Co₂PdSi₂ in #127 / HSE06 / calculated band gap: 0.0 eV
SrPdPtGe₂ in #129 / r2SCAN / unscreened plasma energy of free electrons: 4.67 eV / least unscreened plasma energy over polarisations: 2.98 eV / lowest plasmon: 13.10 eV / plasmonic quality −ε1/ε2 at 633 nm: 1.0 / sunlight absorbed by an opaque piece: 34 % / daylight through a 10 nm film: 40 %
norsethite barium magnesium carbonate in #167 / r2SCAN / shear modulus: 29.1 GPa / Young's modulus: 77.7 GPa / Poisson ratio: 0.33 / density: 3.83 g/cm³ / hydrostatic bulk modulus: 68.2 GPa / universal anisotropy index: 3.5; vs measured: bulk modulus 66.2 GPa (single crystal, single-crystal X-ray diffraction in a diamond-anvil cell); BaMg(CO3)2 (norsethite, R32): density 3.74 g/cm³ (single crystal, natural)
amorphous Nb2O5, Sb on Nb's site, mean over sites / r2SCAN (remark: the same calculation in HSE06 failed its lab check; a learned potential made the glass) / transition level above valence band (+1/0): 0.22 eV / transition level above valence band (0/-1): 3.10 eV / transition level above valence band (-1/-2): 1.63 eV / transition level above valence band (0/-2): 2.36 eV
YbSc₃(BO₃)₄ in #2 / r2SCAN / energy above hull: 12 meV/atom / cohesive energy: 6.88 eV/atom / density: 4.35 g/cm³ / formation energy with spin-orbit coupling: -3.236 eV/atom
cubic La (110) on an orthorhombic NdRhO₃ (100) substrate / r2SCAN+rVV10 / shortest distance across: 2.23 Å / interface dipole: -1.87 eV
Zr4ZnSi in P4/mcc / r2SCAN / mean Bader charge (Zr): 0.75 e / mean Bader charge (Zn): -1.31 e / mean Bader charge (Si): -1.68 e
Fr₄AgBr₃ in #65 / HSE06 / volume: 54 Å³ per atom